Simulation summary

[r2SCAN+rVV10] orthorhombic Cs₃TaTe₄ (Pnma, orthorhombic): B_0 = 13 GPa
[DFT (r2SCAN)] monoclinic Zn₃V₂O₈ (C2/c, monoclinic): B_0 = 92 GPa; vs observed: Zn3V2O8 (kagome staircase): bulk modulus 120 GPa (powder, 298 K, XRD compression)
[PET-MAD-S 1.6 (machine-learned potential)] trigonal CsNaCdS₂ (P3m1, trigonal): B_0 = 30 GPa
[DFT-LDA] alpha-SnWO₄: B_0 = 94 GPa; vs observed: bulk modulus 73.6 GPa (synchrotron powder XRD in a diamond-anvil cell)
[r2SCAN+rVV10] triclinic C₆H₈BaO₁₀S₂ (P-1, triclinic): B_0 = 36 GPa
[DFT (r2SCAN)] tetragonal HgMn(SCN)₄ (I-4, tetragonal): B_0 = 9 GPa
[DFT (r2SCAN)] Ti5Ge (Cmmm): B_0 = 115 GPa
[r2SCAN+rVV10] phosphammite ((NH₄)₂HPO₄): B_0 = 22 GPa
[r2SCAN+rVV10] orthorhombic Ba₄BiSbO (Cmcm, orthorhombic): B_0 = 37 GPa
[DFT (r2SCAN)] Mg8Pd2Au (C2/m): B_0 = 56 GPa
[r2SCAN+rVV10] rhombohedral BiInSe₃ (R3m, rhombohedral): B_0 = 35 GPa
[r2SCAN+rVV10] monoclinic TeSe₂ (P2₁, monoclinic): B_0 = 17 GPa
[DFT (r2SCAN)] monoclinic Y₅ScSe₆ (C2/m, monoclinic): B_0 = 84 GPa
[DFT (r2SCAN)] cubic K₃BiO₃ (I-43m, cubic): B_0 = 29 GPa
[DFT (r2SCAN)] MgGeP2 (P-4m2): B_0 = 71 GPa
[DFT (r2SCAN)] tetragonal CaAgGa₂Al (I-4m2, tetragonal): B_0 = 69 GPa
[r2SCAN+rVV10] Mg3W3Si4O10S6F2 (Cm): B_0 = 70 GPa
[DFT (r2SCAN)] orthorhombic Fe₅Ga₃ (Cmmm, orthorhombic): B_0 = 144 GPa
[vdW-DF2] orthorhombic CoP: B_0 = 130 GPa
[DFT (r2SCAN)] hexagonal AcFe₂H₆ (P6/mmm, hexagonal): B_0 = 93 GPa
[DFT (r2SCAN)] rhombohedral CaC₂ (R-3m, rhombohedral): B_0 = 73 GPa; vs observed: CaC2 (CaC2-I, tetragonal, I4/mmm): bulk modulus 62 GPa (powder, in situ high-pressure XRD)
[DFT (r2SCAN)] ZrTaCo (Fmmm): B_0 = 178 GPa
[r2SCAN+rVV10] monoclinic NiCrTe₄ (C2/m, monoclinic): B_0 = 40 GPa
[DFT (r2SCAN)] Sr7Zr(BO3)6 (R-3): B_0 = 44 GPa
[DFT (r2SCAN)] monoclinic BiTi₄S₈ (C2, monoclinic): B_0 = 53 GPa
[DFT (r2SCAN)] tetragonal Sc₅Co₄Ru (P4/mmm, tetragonal): B_0 = 107 GPa
[MACE-MPA-0 (machine-learned potential)] orthorhombic Zr₂NiSi₂ (Immm, orthorhombic): B_0 = 150 GPa
[DFT (r2SCAN)] trigonal CsNaHfF₆ (P-31c, trigonal): B_0 = 21 GPa
[DFT (r2SCAN)] Sr2ZnRuO5 (Cmc21): B_0 = 94 GPa
[DFT (PBEsol)] Mn7Ir (I4/mmm) (remark: doubtful): B_0 = 196 GPa
[DFT (r2SCAN)] tetragonal GdNi₂P₂ (I4/mmm, tetragonal): B_0 = 152 GPa
[DFT (r2SCAN)] tetragonal Sr₂Ag₃InGa₄ (P-4m2, tetragonal): B_0 = 60 GPa